Calculated properties

Compound & Space group & System & Functional & Result & experiment \\
\hline
β′-AgMg & - & 10 GPa & PBEsol & mean linear thermal expansion coefficient at 300 K 12.31 10⁻⁶/K; mean Grüneisen parameter at 300 K 1.779; heat capacity at constant pressure at 300 K 47.46 J/(mol K); entropy at 298.15 K 66.36 J/(mol K) & AgMg (Pm-3m) at ambient pressure: heat capacity = 48.8 J/(mol K) (290 to 373 K, mean over 17-100 C); AgMg (Pm-3m) at ambient pressure: linear thermal expansion coefficient = 21 10⁻⁶/K (293 K) \\
NaCl-type SrS & - & - & PET-OMAD-S (machine-learned potential) & mean linear thermal expansion coefficient at 300 K 14.32 10⁻⁶/K; mean Grüneisen parameter at 300 K 1.500; heat capacity at constant pressure at 300 K 48.26 J/(mol K); entropy at 298.15 K 68.90 J/(mol K) & linear thermal expansion coefficient = 14 10⁻⁶/K (rock salt, 298 K), heat capacity = 49 J/(mol K), standard entropy = 68.2 J/(mol K) (298.15 K, evaluated compilation) \\
Ca2BN2Cl & R-3m & - & PBEsol, harmonic & ratio of the lowest phonon gap's upper edge to its lower (1 if there is no gap) by PBEsol 1.37; zero-point energy by PBEsol 72.8 meV per atom; vibrational entropy at 298 K by PBEsol 133.8 J/(mol K) & - \\
YLiTe$_{2}$ & No. 166 & - & PET-OMAD-S (machine-learned potential) & entropy at 298.15 K 161.72 J/(mol K) & - \\
Al$_{9}$Si & No. 83 & - & PBEsol, quasi-harmonic to first order, at constant pressure, with the electrons' part, if any & heat capacity at constant pressure at 300 K by PBEsol 244 J/(mol K) & - \\
RbLaS2 & R-3m, no. 166 & - & PET-OMAD-S (machine-learned potential) & entropy at 298.15 K 161.80 J/(mol K) & - \\
In$_{5}$Sb & No. 12 & - & a learned potential, harmonic, at constant volume, on a structure that the potential relaxed and DFT didn't & harmonic heat capacity at 298 K by a learned potential 147.6 J/(mol K) & - \\
Y3Ru & Pnma & - & PET-MAD, by thermodynamic integration & melting point by a universal potential 1333 K; heat of fusion by a universal potential 48.4 kJ/mol; change of volume on melting by a universal potential 1.9 % & - \\
L21 InAg$_{2}$Ho & - & - & PBEsol, harmonic, at constant volume & harmonic heat capacity at 298 K by PBEsol 97.6 J/(mol K) & - \\
NaKSe & No. 62 & element: K & a learned potential, harmonic, at constant volume, on a structure that the potential relaxed and DFT didn't & harmonic heat capacity at 298 K by a learned potential 72.3 J/(mol K) & - \\
AlVB & No. 63 & - & PBEsol & lowest optical phonon at the zone centre (negative if imaginary) 227.4 cm⁻¹; mean linear thermal expansion coefficient at 300 K 7.593 10⁻⁶/K; mean Grüneisen parameter at 300 K 1.430; heat capacity at constant pressure at 300 K 56.61 J/(mol K); entropy at 298.15 K 46.65 J/(mol K) & - \\
MnLi$_{2}$F$_{5}$ & No. 15 & - & harmonic phonons (r²SCAN+U, with PBEsol+U's Born charges) & ratio of the lowest phonon gap's upper edge to its lower (1 if there is no gap) by r2SCAN+U 1.06; zero-point energy by r2SCAN+U 56.9 meV per atom; vibrational entropy at 298 K by r2SCAN+U 171.2 J/(mol K); harmonic heat capacity at 298 K by r2SCAN+U 163.2 J/(mol K) & - \\
NiSc & No. 221 & - & PBEsol & mean linear thermal expansion coefficient at 300 K 11.94 10⁻⁶/K; mean Grüneisen parameter at 300 K 1.631; heat capacity at constant pressure at 300 K 48.98 J/(mol K); entropy at 298.15 K 68.92 J/(mol K) & - \\
Li2CuCoO4 & Imma & - & harmonic phonons (r²SCAN+U, with PBEsol+U's Born charges) & ratio of the lowest phonon gap's upper edge to its lower (1 if there is no gap) by r2SCAN+U 1; zero-point energy by r2SCAN+U 73.7 meV per atom; vibrational entropy at 298 K by r2SCAN+U 113.6 J/(mol K); harmonic heat capacity at 298 K by r2SCAN+U 146.4 J/(mol K) & - \\
defect chalcopyrite Ga$_{2}$HgS$_{4}$ & No. 82 & - & PET-OMAD-S (machine-learned potential) & mean linear thermal expansion coefficient at 300 K 7.411 10⁻⁶/K; mean Grüneisen parameter at 300 K 0.511; heat capacity at constant pressure at 300 K 158.76 J/(mol K); entropy at 298.15 K 227.57 J/(mol K) & - \\
CdGeN$_{2}$ & No. 166 & - & PET-OMAD-S (machine-learned potential) & entropy at 298.15 K 88.48 J/(mol K) & - \\